When Ga2S3 (Cc) is measured, the bulk modulus is 47 GPa (powder, high-pressure X-ray diffraction) and the heat capacity is 112.6 J/(mol K) (monoclinic ordered metal-deficient zinc blende, powder, 298 K, Tian-Calvet and relaxation calorimetry). alpha′-Ga<sub>2</sub>S<sub>3</sub> (Cc) was studied in DFT (r2SCAN), where its modulus of hydrostatic compression at a temperature of 0 K equals 35 GPa, its modulus of hydrostatic compression at a temperature of 300 K equals 34 GPa, its heat capacity at constant pressure (T = 300 K) equals 111.0 J/(mol K) and its specific heat (300 K) equals 0.472 J g⁻¹ K⁻¹.

In experiments on BaMgF4 (Cmc21), the bulk modulus is 60.65 GPa (orthorhombic, 293 K, adiabatic, Hill average of measured single-crystal constants, ultrasonic pulse). Within DFT (r2SCAN), BaMgF<sub>4</sub> (Cmc2<sub>1</sub>) is found to have a modulus of hydrostatic compression at a temperature of 0 K of 56 GPa, a modulus of hydrostatic compression at a temperature of 300 K of 56 GPa, a heat capacity at constant pressure (T = 300 K) of 132.6 J/(mol K) and a specific heat (300 K) of 0.558 J g⁻¹ K⁻¹.

Within DFT (r2SCAN), orthorhombic BaGeO<sub>3</sub> is found to have a modulus of hydrostatic compression at a temperature of 0 K of 54 GPa, a modulus of hydrostatic compression at a temperature of 300 K of 52 GPa, a heat capacity at constant pressure (T = 300 K) of 98.5 J/(mol K) and a specific heat (300 K) of 0.383 J g⁻¹ K⁻¹.